According to r2SCAN+U, LiAc<sub>2</sub>MoO<sub>6</sub> (P2<sub>1</sub>/c, monoclinic) has a theoretical band gap of 1.18 eV.
At the r2SCAN+rVV10 level, Al<sub>4</sub>SnSe<sub>7</sub> (Pmn2<sub>1</sub>, orthorhombic) shows a theoretical lowest direct bandgap of 2.66 eV and a bandgap calculated with spin–orbit coupling (SOC) of 2.51 eV.
At the r2SCAN meta-GGA level, PbScAlS<sub>4</sub> (C2/m, monoclinic) shows a total magnetic moment per atom of 0.00 μB per atom.
According to r2SCAN meta-GGA, a dilute Si impurity in SrAl<sub>4</sub> (I4/mmm, tetragonal) (remark: it replaces Al) has a solution energy at the solubility limit of 0.28 eV, a misfit volume ΔV of -5.5 Å³ per solute atom and a vacancy–solute binding energy at the most strongly binding neighbor site of 0.46 eV.
According to r2SCAN+rVV10 with HSE06 band edges, lead metaantimonate (10-11) grown on MgB<sub>9</sub>N (10-11) has a valence-band edge of PbSb<sub>2</sub>O<sub>6</sub> above that of MgB<sub>9</sub>N of -1.52 eV and a conduction-band edge of PbSb<sub>2</sub>O<sub>6</sub> above that of MgB<sub>9</sub>N of -0.657 eV.
At the r2SCAN meta-GGA level, diffusion of interstitial Na in tetragonal SrTiO<sub>3</sub> (I4/mcm, tetragonal) (charge state +1) shows an E<sub>m</sub> (3D) of 0.93 eV.
At the DFT-LDA level, IrPd<sub>2</sub>AgO<sub>6</sub> (R3, rhombohedral) (remark: doubtful: it includes the strain energy of another functional's geometry) shows a ΔH<sub>f</sub> of -0.71 eV/atom.
According to r2SCAN meta-GGA, Bi<sub>2</sub>MgO<sub>4</sub> (C2/m, monoclinic) (calculated at 300 K) has a κ<sub>L</sub>,a of 2.9 W/m·K, a κ<sub>lat</sub> (b axis) of 6.1 W/m·K and a κ<sub>L</sub>,c of 2.8 W/m·K.
At the r2SCAN with spin–orbit coupling level, AgBiSCl<sub>2</sub> (Cmcm, orthorhombic) (remark: The undoped crystal's own electrons and holes change the coefficient by 10 μV/K or more up to 10¹⁹ per cm³ at 900 K, and the second set's often at heavier doping and lower temperature too. Those values hang on the gap, and on giving electrons and holes the same relaxation time. r2SCAN usually makes a gap too narrow. HSE06 gives these bands a gap of 1.55 eV) shows an intrinsic thermopower at 600 K with a scattering rate proportional to the density of states of -540 μV/K and an intrinsic thermopower at 900 K with a scattering rate proportional to the density of states of -400 μV/K.
According to r2SCAN meta-GGA, La<sub>2</sub>HgO<sub>4</sub> (C2/m, monoclinic) has an average QTAIM atomic volume of La of 18.8 Å3, an average QTAIM atomic volume of Hg of 25.8 Å3 and an average QTAIM atomic volume of O of 15.1 Å3.
According to HSE06 hybrid DFT, NiSnF<sub>4</sub> (C2, monoclinic) has a theoretical band gap of the monolayer of 5.32 eV.
According to r2SCAN meta-GGA, MgB<sub>9</sub>N (R-3m, rhombohedral) has a B rms vibrational amplitude per axis at 0 K of 5.0 pm, a B rms vibrational amplitude per axis at room temperature of 5.7 pm, a N rms vibrational amplitude per axis at 0 K of 4.5 pm, a N rms vibrational amplitude per axis at room temperature of 5.4 pm, a Mg rms vibrational amplitude per axis at 0 K of 6.2 pm and a Mg rms vibrational amplitude per axis at room temperature of 10.4 pm.
According to r2SCAN+rVV10, Cs<sub>2</sub>SrBr<sub>2</sub>Cl<sub>2</sub> (I4/mmm, tetragonal) has a m<sub>e</sub>* of 0.41 m_e.
At the r2SCAN+rVV10 level, the tetragonal MoSi<sub>2</sub>(001) surface shows an E<sub>surf</sub> of 2.74 J/m^2.
At the r2SCAN+rVV10 level, a-In<sub>2</sub>O<sub>3</sub>–SnO<sub>2</sub>–ZnO (23.5 mol% In<sub>2</sub>O<sub>3</sub>, 43.2 mol% SnO<sub>2</sub>, 33.3 mol% ZnO) (remark: a learned potential made the glass) shows a vibrational specific heat (harmonic, T = 500 K) of 0.450 J g⁻¹ K⁻¹ and a vibrational specific heat (harmonic, T = 600 K) of 0.463 J g⁻¹ K⁻¹.
According to G0W0+BSE, CuNCO (P2<sub>1</sub>/m, monoclinic) has a ground-state direct-exciton binding energy of 1.311 eV, a photon energy of the first optically allowed exciton resonance of 4.225 eV and a refractive index at λ = 589 nm from the Bethe–Salpeter equation of 1.939.
At the HSE06 hybrid DFT level, the CaLa<sub>2</sub>ZrO<sub>6</sub>(10-14) surface (R-3, rhombohedral) (top layer 2 O, then LaO, from the bulk band edges) shows a conduction band minimum below the vacuum level of 0.49 eV.
According to r2SCAN meta-GGA, BaLaC4 (I41/amd) has a total magnetic moment per atom of 0.00 μB per atom.
At the r2SCAN+rVV10 with HSE06 band edges level, S on the Cl site in C<sub>10</sub>Cl<sub>8</sub> (P2<sub>1</sub>/c, monoclinic) (site multiplicity 4, Wyckoff letter e, coordinates 0.47 0.5 0.16) shows a zero-phonon line for hole capture in charge state -1 of 1.70 eV, a Franck–Condon shift for hole capture at charge -1 of 0.07 eV, a vertical emission energy for radiative hole capture by the -1 state of 1.63 eV and a free-to-bound emission linewidth at room temperature (hole capture in charge state -1) of 0.15 eV.
According to HSE06 hybrid DFT, Cs<sub>3</sub>Ag<sub>2</sub>SrBr<sub>9</sub> (P-3m1, trigonal) has a theoretical band gap of 0.00 eV.
According to r2SCAN meta-GGA, AuAsO<sub>3</sub> (C2/m, monoclinic) (calculated at 300 K) has a κ<sub>L</sub>,a of 17 W/m·K, a κ<sub>lat</sub> (b axis) of 14 W/m·K and a κ<sub>L</sub>,c of 21 W/m·K.
At the r2SCAN+rVV10 level, Na2MgSnSe4 (C2) shows a density of states effective mass for electrons of 0.44 m_e, an effective density of states in the conduction band at room temperature of 7.3e+18 cm^-3, a CB1–CB2 separation of 1.85 eV, a m<sub>h</sub> of 1.0 m_e, an effective hole mass for density of states calculations of 1.2 m_e and an effective density of states in the valence band at room temperature of 3.1e+19 cm^-3.
At the DFT-LDA level, FeNi<sub>5</sub> (Cmmm, orthorhombic) shows a theoretical band gap of 0.00 eV.
Experiment gives Ca2CuO3 (Immm) a volume of 12.56 Å³/atom (diffraction). According to SCAN, Ca<sub>2</sub>CuO<sub>3</sub> (Immm, orthorhombic) has a V/N of 12.3 A^3/atom.